## NiAg2Al [F-43m]
r2SCAN meta-GGA results
remark: without LO-TO splitting
maximum zone-center phonon frequency (no LO-TO splitting): 231 cm⁻¹

## In2GaN3 [P-3m1, No. 164], +1% (0001) biaxial strain
DFT (PBEsol) results
remark: without LO-TO splitting
maximum zone-center phonon frequency (no LO-TO splitting): 546 cm⁻¹

## TiNbC [P3m1, No. 156]
PET-MAD-S 1.6 (machine-learned potential) results
remark: without LO-TO splitting
maximum zone-center phonon frequency (no LO-TO splitting): 603 cm⁻¹

## MgPbSe2 [R-3m, No. 166]
DFT (PBEsol) results
remark: without LO-TO splitting
maximum zone-center phonon frequency (no LO-TO splitting): 217 cm⁻¹

## SrSi2 [R-3m]
PET-OMAD-S (machine-learned potential) results
remark: without LO-TO splitting
maximum zone-center phonon frequency (no LO-TO splitting): 393 cm⁻¹

## HfTi2N3 [P-3m1]
DFT (PBEsol) results
remark: without LO-TO splitting
maximum zone-center phonon frequency (no LO-TO splitting): 579 cm⁻¹

## 3R-MoSSe, -2% [11-20] uniaxial strain
PBE+D3(BJ) results
remark: without LO-TO splitting
maximum zone-center phonon frequency (no LO-TO splitting): 440 cm⁻¹
expt.: MoSSe (Janus 2H-type monolayer, P3m1): highest zone-centre phonon 444 cm⁻¹ (monolayer, 10 K, Raman)

## α-Sn [Fd-3m], at 4 GPa
AM05 results
remark: without LO-TO splitting
maximum zone-center phonon frequency (no LO-TO splitting): 203 cm⁻¹
expt.: Sn (alpha (diamond cubic), Fd-3m): highest zone-centre phonon 196.7 cm⁻¹ (film, 300 K, Raman mapping)

## β-Mg2Si, under biaxial strain of -2.25% in the (001) plane, other dimensions fixed
DFT (PBEsol) results
remark: without LO-TO splitting
maximum zone-center phonon frequency (no LO-TO splitting): 305 cm⁻¹
expt.: unstrained Mg2Si (Fm-3m): highest zone-centre phonon 267 cm⁻¹ (at 300 K)

## hexagonal-diamond Ge [P6_3/mmc, No. 194], pressurized to 1.5 GPa
DFT (PBEsol) results
remark: without LO-TO splitting
maximum zone-center phonon frequency (no LO-TO splitting): 293 cm⁻¹
expt.: Ge (4-layer polytype, P63/mmc) at ambient pressure: highest zone-centre phonon 299 cm⁻¹ (powder, Raman)

## Rb3Nb(O2)4 [I-42m, No. 121]
r2SCAN meta-GGA results
remark: without LO-TO splitting
maximum zone-center phonon frequency (no LO-TO splitting): 910 cm⁻¹
expt.: highest zone-centre phonon 838 cm⁻¹ (powder, Raman)

## CsCl-type ScAg
PET-MAD-S 1.6 (machine-learned potential) results
remark: without LO-TO splitting
maximum zone-center phonon frequency (no LO-TO splitting): 162 cm⁻¹